{"formula": "SrC2", "sg": "P-1", "xc": "WC", "volume per atom [Å^3/atom]": 18.6, "measured": "SrC2 (I4/mmm): volume = 19.09 Å³/atom (diffraction)"}
{"formula": "Yb2Os2O7", "sg": "Imma", "xc": "r2SCAN", "volume per atom [Å^3/atom]": 11.9}
{"formula": "C2Lu3", "sg": "P-3m1", "xc": "optB88-vdW", "volume per atom [Å^3/atom]": 18.4}
{"formula": "As2CuLaMg", "sg": "P3m1", "xc": "PBEsol", "volume per atom [Å^3/atom]": 21.8}
{"formula": "CdSnAsSb", "sg": "R3m", "case": "+1.5% uniaxial strain along [0001]", "xc": "HSE06", "volume per atom [Å^3/atom]": 32.0}
{"formula": "Cu2Lu2O7", "sg": "Fd-3m", "xc": "r²SCAN+U", "volume per atom [Å^3/atom]": 10.8}
{"formula": "SrPt0.5Cu1.5Sb2", "sg": "P4/nmm", "case": "random solid solution", "xc": "r2SCAN", "remark": "The cell didn't keep the structure that is given, since the atoms of one kind of site moved 0.24 Å together, so its values are those of a distorted form", "volume per atom [Å^3/atom]": 22.7}
{"formula": "plutonium", "sg": "I4/mmm", "xc": "AM05", "volume per atom [Å^3/atom]": 18.3, "measured": "Pu (P21/m): volume = 20.03 Å³/atom (diffraction)"}
{"formula": "Sc3Si4W2", "sg": "Pnma", "xc": "r2SCAN", "volume per atom [Å^3/atom]": 16.3}
{"formula": "ZrSi2", "sg": "P6422", "xc": "MS-PBEl", "volume per atom [Å^3/atom]": 16.6, "measured": "ZrSi2 (Cmcm): volume = 16.79 Å³/atom (diffraction)"}
{"formula": "PdCo3GeSi3", "sg": "R3", "case": "at 10 GPa", "xc": "PBEsol", "volume per atom [Å^3/atom]": 11.3}
{"formula": "ordered AlAs0.5P0.5", "sg": "P-4m2", "xc": "r2SCAN", "volume per atom [Å^3/atom]": 21.7}
{"formula": "TlPbI3", "sg": "Cmcm", "xc": "HSE06+D3", "volume per atom [Å^3/atom]": 39.4, "measured": "volume = 40.81 Å³/atom (diffraction)"}
{"formula": "BInN2", "sg": "P-4m2", "xc": "r2SCAN", "volume per atom [Å^3/atom]": 10.0}
{"formula": "EuCuScS3", "sg": "Cmcm", "xc": "r2SCAN", "volume per atom [Å^3/atom]": 19.5}
{"formula": "BaSn3", "sg": "P6_3/mmc", "xc": "r2SCAN", "volume per atom [Å^3/atom]": 32.3, "measured": "volume = 30.93 Å³/atom (120 K, diffraction)"}
{"formula": "Pb4Se3Te2Zn", "sg": "R-3m", "xc": "r2SCAN", "volume per atom [Å^3/atom]": 29.1}
{"formula": "C2H10GaN", "sg": "C2/c", "xc": "r²SCAN+rVV10", "volume per atom [Å^3/atom]": 9.0, "measured": "volume = 9.79 Å³/atom (150 K, diffraction)"}
{"formula": "Nb3Ru", "sg": "Fm-3m", "xc": "CHGNet 0.3.0 (machine-learned potential)", "volume per atom [Å^3/atom]": 17.0}
{"formula": "rock salt gallium telluride", "sg": "Fm-3m", "case": "+0.5% uniaxial strain along [110]", "xc": "PET-OMat-S (machine-learned potential)", "volume per atom [Å^3/atom]": 26.0, "measured": "unstrained GaTe (C2/m): volume = 29.94 Å³/atom (diffraction)"}
{"formula": "lithium nickel oxide", "sg": "Cc", "xc": "r²SCAN+U", "volume per atom [Å^3/atom]": 8.5}
{"formula": "Co4Ga3Ge", "sg": "Im-3m", "xc": "r2SCAN", "volume per atom [Å^3/atom]": 11.7}
{"formula": "antiperovskite CuNNi3", "xc": "PBEsol", "volume per atom [Å^3/atom]": 10.0}
{"formula": "BaI6K2Sn", "sg": "R3", "case": "+1.6% uniaxial strain along [11-20]", "xc": "PBEsol", "volume per atom [Å^3/atom]": 47.2}